As measured, VRh3 (Pm-3m) has a volume of 13.66 Å³/atom (diffraction). According to OFR2, VRh3 in Pm-3m has a volume of 13.3 Å³ per atom.
At the r2SCAN level, SrAg2F8 in I-4 shows a volume of 14.3 Å³ per atom.
When TaN (P-62m) is measured, the volume is 11.34 Å³/atom (diffraction). According to PBEsol, ε-TaN in P-62m has a volume of 11.2 Å³ per atom.
At the r2SCAN level, Sr3Pd4Al7 in C2/m shows a volume of 21.2 Å³ per atom.
At the r2SCAN level, Cd4ZnSe2Te3 in Imm2 shows a volume of 31.2 Å³ per atom.
At the LDA level, LuScTe2BrCl in Pmm2 shows a volume of 29.0 Å³ per atom.
In the lab, Na3TlO2 (Pnma) shows a volume of 17.18 Å³/atom (diffraction). At the r2SCAN level, Na3TlO2 in Pnma shows a volume of 17.0 Å³ per atom.
According to MACE-MPA-0 (machine-learned potential), Mn2CoAl in F-43m (-1.5% equibiaxial strain in (110)) has a volume of 11.4 Å³ per atom.
At the HISS+SOC level, CaAg2GeS4 in I222 shows a volume of 22.0 Å³ per atom.
At the r2SCAN level, TbCoGa5 in P4/mmm shows a volume of 16.9 Å³ per atom.
At the r²SCAN+rVV10 level, Tl2MnGaSe4 in I-4 shows a volume of 26.6 Å³ per atom.
According to r²SCAN+rVV10, Sr5Bi3O in Pnma has a volume of 34.1 Å³ per atom.
According to r2SCAN, Ca2AcRuO6 in Pc has a volume of 13.6 Å³ per atom.
At the r2SCAN level, TiMoSi4 in P4/mmm shows a volume of 13.7 Å³ per atom.
As measured, C3H9IN6O (P-1) has a volume of 11.02 Å³/atom (293 K, diffraction). At the r²SCAN+rVV10 level, C3H9IN6O in P-1 shows a volume of 10.4 Å³ per atom.
At the PBEsol level, VMoNi8 in P4/m (uniaxial strain ε = +1.6% along [100]) shows a volume of 11.0 Å³ per atom.
At the r2SCAN level, Co2Ni4Cu in R-3m shows a volume of 10.7 Å³ per atom.
According to r²SCAN+SOC, Ti2Nb4C3 in P-3m1 has a volume of 13.8 Å³ per atom.
According to PBEsol, Ga2Al3As5 in Cm (at 1 GPa) has a volume of 22.5 Å³ per atom.
At the PET-OMat-S (machine-learned potential) level, Sr3Zn3BiAs2H3 in R3 shows a volume of 20.3 Å³ per atom.
According to SevenNet-l3i5 (machine-learned potential), Mg4Co8Al3Si in Pm-3m has a volume of 12.1 Å³ per atom.
According to PBEsol, Cu2HgSiSe4 in I-42m (-3% equibiaxial strain in (001)) has a volume of 21.6 Å³ per atom.
Experiment gives Ce2O3 (P321) a volume of 15.80 Å³/atom (diffraction). At the r²SCAN+rVV10 level, hexagonal Ce2O3 shows a volume of 15.5 Å³ per atom.
At the r²SCAN+rVV10 level, C13H17N5OS2Zn in P-1 shows a volume of 10.2 Å³ per atom.